Computed values

## MgSiPAs [I212121]
PBEsol results
wavenumber of the lowest-lying optical phonon at the Brillouin zone centre (negative if imaginary): 90.16 cm⁻¹
α_V/3 (300 K): 2.250 10⁻⁶/K
Grüneisen parameter at 300 K: 0.279
Cp (300 K): 86.36 J/(mol K)
standard entropy at 298.15 K: 105.44 J/(mol K)

## Sc2PSe [P4/mmm]
r2SCAN results
wavenumber of the lowest-lying optical phonon at the Brillouin zone centre (negative if imaginary): 117.3 cm⁻¹
α_V/3 (300 K): 11.17 10⁻⁶/K
in-plane (⊥ c) coefficient of linear thermal expansion at 300 K: 11.15 10⁻⁶/K
linear thermal expansivity along c at 300 K: 11.20 10⁻⁶/K
Grüneisen parameter at 300 K: 1.664
Cp (300 K): 93.92 J/(mol K)

## Pd2CuIn intermetallic [P4/mmm]
PBEsol results
wavenumber of the lowest-lying optical phonon at the Brillouin zone centre (negative if imaginary): 114.2 cm⁻¹
α_V/3 (300 K): 12.71 10⁻⁶/K
Grüneisen parameter at 300 K: 2.309
Cp (300 K): 99.04 J/(mol K)
standard entropy at 298.15 K: 147.92 J/(mol K)

## La6Ga2NO [Fm-3m]
PBEsol results
wavenumber of the lowest-lying optical phonon at the Brillouin zone centre (negative if imaginary): 25.56 cm⁻¹
α_V/3 (300 K): 8.802 10⁻⁶/K
Grüneisen parameter at 300 K: 1.211
Cp (300 K): 241.0 J/(mol K)
standard entropy at 298.15 K: 407.6 J/(mol K)

## Ca2Nb2O7 (calcium niobium oxide) [C2/m]
PET-OMAD-S (machine-learned potential) results
wavenumber of the lowest-lying optical phonon at the Brillouin zone centre (negative if imaginary): 82.43 cm⁻¹
α_V/3 (300 K): 6.348 10⁻⁶/K
Grüneisen parameter at 300 K: 0.816
Cp (300 K): 213.4 J/(mol K)
standard entropy at 298.15 K: 229.2 J/(mol K)
observed: Ca2Nb2O7 (P21): standard entropy = 212.4 J/(mol K) (298.15 K, relaxation calorimetry); Ca2Nb2O7 (phase not stated): heat capacity = 218.1 J/(mol K) (298.15 K)

## Sc2RuNi intermetallic [Fm-3m]
PET-OMAD-S (machine-learned potential) results
wavenumber of the lowest-lying optical phonon at the Brillouin zone centre (negative if imaginary): 163.1 cm⁻¹
α_V/3 (300 K): 10.20 10⁻⁶/K
Grüneisen parameter at 300 K: 1.573
Cp (300 K): 94.44 J/(mol K)
standard entropy at 298.15 K: 121.64 J/(mol K)

## SiTe2 [I-42d]
r2SCAN results
wavenumber of the lowest-lying optical phonon at the Brillouin zone centre (negative if imaginary): 46.82 cm⁻¹
Cp (300 K): 69.24 J/(mol K)
standard entropy at 298.15 K: 119.19 J/(mol K)

## In2NAs [P-4m2]
PBEsol results
wavenumber of the lowest-lying optical phonon at the Brillouin zone centre (negative if imaginary): 35.06 cm⁻¹
α_V/3 (300 K): 4.580 10⁻⁶/K
Grüneisen parameter at 300 K: 0.643
Cp (300 K): 89.24 J/(mol K)
standard entropy at 298.15 K: 128.56 J/(mol K)

## MgTiRhAl intermetallic [F-43m]
r2SCAN results
wavenumber of the lowest-lying optical phonon at the Brillouin zone centre (negative if imaginary): 182.2 cm⁻¹
α_V/3 (300 K): 10.09 10⁻⁶/K
Grüneisen parameter at 300 K: 1.766
Cp (300 K): 89.76 J/(mol K)
standard entropy at 298.15 K: 100.72 J/(mol K)

## MgAu2Al [P4/mmm]
PBEsol results
wavenumber of the lowest-lying optical phonon at the Brillouin zone centre (negative if imaginary): 43.58 cm⁻¹
α_V/3 (300 K): 19.84 10⁻⁶/K
Grüneisen parameter at 300 K: 2.875
Cp (300 K): 100.12 J/(mol K)
standard entropy at 298.15 K: 165.92 J/(mol K)

## In2Al3As5 [I-4m2]
r2SCAN results
wavenumber of the lowest-lying optical phonon at the Brillouin zone centre (negative if imaginary): 52.18 cm⁻¹
α_V/3 (300 K): 4.269 10⁻⁶/K
Grüneisen parameter at 300 K: 0.580
Cp (300 K): 227.7 J/(mol K)
standard entropy at 298.15 K: 318.8 J/(mol K)

## Nb2Se3 (niobium selenide) [P21/m]
PBEsol results
wavenumber of the lowest-lying optical phonon at the Brillouin zone centre (negative if imaginary): 93.12 cm⁻¹
α_V/3 (300 K): 11.28 10⁻⁶/K
Grüneisen parameter at 300 K: 1.489
Cp (300 K): 120.00 J/(mol K)
standard entropy at 298.15 K: 162.20 J/(mol K)